Calculated properties

compound, symmetry, case, theory, mean atomic volume [Å^3/atom], observed
orthorhombic Be4H7Br, Pmn2_1, -, r2SCAN, 10, -
rhombohedral silver orthoarsenate, R3c, -, r2SCAN, 14, Ag3AsO4 (P-43n): volume = 14.31 Å³/atom (diffraction)
Ce3ONS2, C2/m, -, r2SCAN, 22, -
orthorhombic mercuric telluride, Pnma, -, r2SCAN+D3(BJ), 33, HgTe (F-43m): volume = 34.01 Å³/atom (diffraction)
C12H8B2Br2O2, P21/c, -, r2SCAN+rVV10, 11, -
orthorhombic CsCuCm2S4, Cmcm, -, r2SCAN+rVV10, 25, -
triclinic C16Cl8N2, P-1, -, r2SCAN+D3(BJ), 16, -
Hf2SnGeO8, Immm, -, SevenNet-0 (machine-learned potential), 12, -
tetragonal HfIr2In, P4/mmm, -, PET-OMat-S (machine-learned potential), 17, -
MgZnSeS, P3m1, -, r2SCAN, 23, -
triclinic Sb2SnSe5, P1, -0.8% biaxial strain parallel to (001), SCAN+rVV10, 33, -
hexagonal Sr2CaAg6, P6/mmm, -, r2SCAN, 25, -
AuInAl, P4/nmm, -, r2SCAN, 21, -
cubic Mo3Sb, Pm-3n, -, SG4, 16, -
antiperovskite Cu4N, -, -, LDA, 11, -
rhombohedral TiSn(BO3)2, R-3, -, r2SCAN, 11, -
orthorhombic Mg2GaSi, Amm2, -0.75% uniaxial strain parallel to [100], PBEsol, 19, -
Ca2LaScCu2Se6, P-1, 2 + 2 superlattice, r2SCAN, 24, -
cubic DyHfHg2, Fm-3m, -, r2SCAN, 23, -
monoclinic Cd4Zn2S3Te3, Cm, +1% biaxial strain parallel to (001), r2SCAN, 28, -
tetragonal CdNbIr2, P4/mmm, -, SevenNet-0 (machine-learned potential), 17, -
trigonal Y3GeS2, P-3m1, -, HSE06, 23, -
V4Mo, R-3m, -, PBEsol, 13, -
monoclinic LaMg2AsS5, P2_1, -, r2SCAN+rVV10, 21, -
Mg4In3Ga, P4/mmm, -, r2SCAN, 22, -
orthorhombic Au6CdPb, Pmm2, -, r2SCAN, 19, -
tetragonal Y2Mo2O7, I4_1/a, -, r2SCAN+U+rVV10, 12, Y2Mo2O7 (Fd-3m): volume = 12.17 Å³/atom (diffraction)
Bi2MoO6, I-42m, -, r2SCAN, 16, Bi2MoO6 (Pca21): volume = 13.59 Å³/atom (diffraction)
cubic VCoCuAl, F-43m, -, r2SCAN, 12, -
tetragonal Ag5MnCl8, I-4, -, r2SCAN+U+rVV10, 22, -
triclinic Zn2Ru2O5, P-1, -, r2SCAN, 11, -
monoclinic Tl2Mn2VSe4, C2/m, -, r2SCAN, 24, -